Computed values

[HSE06 hybrid DFT] amorphous La2Hf2O7, Ru on Hf's site (remark: this method failed its lab check; a learned potential made the glass): std. dev. of the +2/+1 charge transition level (above VBM, over sites) = 0.35 eV, std. dev. of the +1/0 charge transition level (above VBM, over sites) = 0.20 eV, std. dev. of the 0/-1 charge transition level (above VBM, over sites) = 0.21 eV, std. dev. of the -1/-2 charge transition level (above VBM, over sites) = 0.25 eV
[r2SCAN meta-GGA] LaTa₂Ru₃ (P4/mmm): plasma energy = 4.50 eV, r.m.s. Fermi speed = 4.75 ×10⁵ m/s, resistivity–mean free path product (ρλ) = 12.8 ×10⁻¹⁶ Ω m², smallest intraband plasma frequency = 4.14 eV, largest principal plasma frequency = 4.67 eV, ρλ along the most favorable axis = 12.5 ×10⁻¹⁶ Ω m²
[r2SCAN meta-GGA] K2Ni3S4 (Fmmm): electron effective mass for density of states calculations = 2.2 m0, effective density of states for electrons at room temperature = 8.1e+19 cm^-3, energy separation to the next conduction band = 0.38 eV, hole effective mass mp* = 2.4 m0, valence band DOS mass = 5.6 m0, effective density of states in the valence band at room temperature = 3.3e+20 cm^-3
[r2SCAN meta-GGA] YPt₅Si₂ (Immm): E_form = -0.96 eV/atom
[r2SCAN meta-GGA] Fe₆Ga₂Al (C2/m): maximum local moment m_max = 2.70 μB, μ0M = 1.57 T, magnitude of the spin polarization at the Fermi level = 12 %, FM stabilisation energy against the most favourable competing order = 66 meV per magnetic atom
[PET-OMat-S (machine-learned potential)] La₂PtGe (Amm2): isotropic shear modulus μ (Hill approximation) = 21.76 GPa, Young's modulus (Voigt–Reuss–Hill average) = 59.00 GPa, polycrystalline Poisson's ratio ν (Hill average) = 0.355, longitudinal acoustic velocity (polycrystalline average) = 3.377 km/s, transverse elastic wave velocity in the polycrystal = 1.599 km/s, θD from elastic constants = 179.4 K
[r2SCAN meta-GGA] SrGaSi (P6̄m2): first-neighbor distance r(Ga–Si) = 2.41 Å, first-neighbor distance r(Sr–Ga) = 3.38 Å
[BEEF-vdW] HfO2 (P42/nmc), -1.2% biaxial strain in the (001) plane: E_strain = 6.124 meV/atom, ⟨σ∥⟩ (tension positive) = -6.932 GPa
[r2SCAN meta-GGA] SrLaY2Fe (P4/mmm): largest sphere-integrated spin magnetic moment = 1.71 μB
[DFT (PBEsol)] CaAu₂Ge₂ (I4/mmm), As dopant on a Ge site, 1 in 10: DOS near EF (about ±0.4 eV) = 0.298 states/eV per atom
[r2SCAN meta-GGA] AgScO₂ (P6₃/mmc): percent change in lattice parameter a per 1% change in volume = 0.41, percent change in lattice parameter c per 1% change in volume = 0.18
[DFT (PBEsol)] Y₂AgAuTe (Amm2): calculated E_gap = 0.00 eV
[r2SCAN+rVV10] Y₆SbTe₅ (C2/m): unscreened Drude ħω_p = 4.56 eV, lowest principal unscreened plasma frequency = 4.36 eV, energy of the lowest plasmon mode = 15.86 eV, solar energy absorption of an opaque layer = 48 %, visible transmittance T_vis at a film thickness of 10 nm = 76 %, energy width ΔE of the hyperbolic window = 0.00 eV
[r2SCAN meta-GGA] cubic RuTe₂, at 300 K: median mean free path of heat-carrying phonons = 59 nm, thermal-conductivity-weighted median phonon group velocity = 2.5 km/s, median relaxation time of heat-carrying phonons = 24 ps
[r2SCAN+rVV10] F-43m GaAs(111)A on F-43m GaP(111)B, fit 3: ideal work of separation = 2.74 J/m2, distance between the closest film and substrate atoms = 2.35 Å, interface dipole energy = -0.74 eV
[r2SCAN meta-GGA] MgRuSi (Pnma): E_form = -0.52 eV/atom
[r2SCAN meta-GGA] CaB₂O₄ (P2₁): r2SCAN high-frequency relative permittivity = 3.02
[DD-RSH-CAM] 21H-SiC, +1.5% biaxial strain in the (0001) plane: calculated E_gap = 2.67 eV [expt.: unstrained SiC (phase not stated): band gap 2.3 eV (298 K, one of two polymorphs)]
[HSE06 hybrid DFT] ScHfTaO₆ (Pbcn): E_form = -3.42 eV/atom
[r2SCAN meta-GGA] MnFeAs(101̄0) surface (P6̄2m), 5.4 Å film: work function Φ = 4.35 eV
[r2SCAN+U] BaNi(SeO₄)₂ (R3̄): electron effective mass for density of states calculations = 0.35 m0, effective density of states for electrons at room temperature = 5.2e+18 cm^-3, energy difference from the first conduction band to the next with the same spin = 0.66 eV, opposite-spin CB edge relative to the overall CB minimum = 0.08 eV, hole effective mass mp* = 4.4 m0, valence band DOS mass = 6.5 m0
[r2SCAN+rVV10] C4H14F6N8S2Si (P-1): E_hull = 40 meV/atom, atomization energy per atom = 4.30 eV/atom, D_calc = 1.91 g/cm^3
[r2SCAN meta-GGA] La2Ag4Zn3Ga (P-4m2): EFG tensor eigenvalue Vzz for La = 4.87 ×10²¹ V/m², ηQ(La) = 0.32, La quadrupolar coupling constant CQ (absolute value) = 24.3 MHz, highest-frequency La NQR line = 5.14 MHz, EFG tensor eigenvalue Vzz for Ga = -4.37 ×10²¹ V/m², ηQ(Ga) = 0.00
[DD-RSH-CAM] C₉H₁₀N₄S₂ (P1̄), N monovacancy, site 2i at 0.39 0.29 0.87: ε(+/0) − Ev = 1.72 eV, Ec − ε(+/0) = 4.17 eV, ε(0/−) − Ev = 2.40 eV, Ec − ε(0/−) = 3.49 eV
[HSE06 hybrid DFT] Na₂CdSnO₄ (P2/m): calculated widest DOS gap near the Fermi level EF = 2.808 eV, calculated electronic gap between occupied and empty levels = 2.808 eV
[r2SCAN+rVV10] Y₆SbTe₃Se₂ (C2/m): E_form = -1.71 eV/atom
[r2SCAN+rVV10 shifted to the HSE06 gap] YbOBr (P4/nmm): long-wavelength limit of the optical refractive index n∞ = 1.96, high-frequency relative permittivity = 3.84, n at 589 nm = 2.01, zero-frequency electronic birefringence Δn(0) = 0.150, optical anisotropy Δn (589 nm) = 0.182, Abbe number Vd = 21
[r2SCAN meta-GGA] hexagonal K₃Sb: atomic volume = 43.0 A^3/atom [expt.: volume 42.02 Å³/atom (diffraction)]
[r2SCAN meta-GGA] YbAu₂ (I4/mmm): elastic modulus c11 = 108 GPa, elastic modulus c12 = 71.1 GPa, elastic modulus c13 = 68.5 GPa, elastic modulus c33 = 166 GPa, elastic modulus c44 = 25.7 GPa, elastic modulus c66 = 58.3 GPa
[r2SCAN meta-GGA] Ru₀.₇₅Cr₀.₂₅Si (P2₁3), statistically disordered mixed crystal: E_form = -0.55 eV/atom
[r2SCAN+DMFT at 600 K with a fixed double counting, paramagnetic] LuMn5Al7 (Imm2): DMFT-calculated electronic gap of the paramagnet = 0.0 eV, maximum instantaneous local moment along a single axis (DMFT) = 2.68 μB, largest long-lived local moment along one axis in paramagnetic DMFT = 1.98 μB
[r2SCAN+rVV10] SnS₂O₆F₂ (P2₁/c): rate of change of the band gap with pressure = 1.0 meV/GPa, calculated slope of Eg versus the natural logarithm of volume = -0.02 eV, calculated change in the smallest direct energy gap per unit volumetric strain = -0.88 eV, bulk modulus B = 19.8 GPa